- diiron silicide (Fe2Si) (Pnma): r2SCAN meta-GGA energy above the ground-state hull 52 meV atom⁻¹, cohesion energy 4.85 eV atom⁻¹, density of states at the Fermi energy 0.50 per eV per atom, band-structure Sommerfeld coefficient γ_band 3.51 mJ/(mol K²), density 6.78 g/cm3; vs expt.: Fe2Si (phase not stated): density 7 g/cm³
- ThNi5 (P6/mmm): r2SCAN meta-GGA energy above the ground-state hull 0.0 meV atom⁻¹, cohesion energy 5.23 eV atom⁻¹, density of states at the Fermi energy 0.78 per eV per atom, band-structure Sommerfeld coefficient γ_band 11.04 mJ/(mol K²), density 10.6 g/cm3, formation energy with SOC -0.374 eV atom⁻¹; vs expt.: Sommerfeld coefficient 38.28 mJ/(mol K²) (Haucke compound, polycrystal, low-temperature calorimetry), formation enthalpy -209 kJ/mol (by direct synthesis calorimetry)
- RhB (P63/mmc): a learned potential, harmonic, on a structure that the potential relaxed and DFT didn't ω_upper/ω_lower of the lowest phonon gap (MLIP, 1 if none) 1, vibrational zero-point energy calculated with a machine learning force field 62.4 meV atom⁻¹, vibrational contribution to the entropy at T = 298 K (ML potential) 39.6 J/(mol K)
- La8 Si2 Zn1 (C2/m): r2SCAN meta-GGA energy above the ground-state hull 53 meV atom⁻¹, cohesion energy 4.18 eV atom⁻¹, density of states at the Fermi energy 1.00 per eV per atom, band-structure Sommerfeld coefficient γ_band 25.9 mJ/(mol K²), density 6.21 g/cm3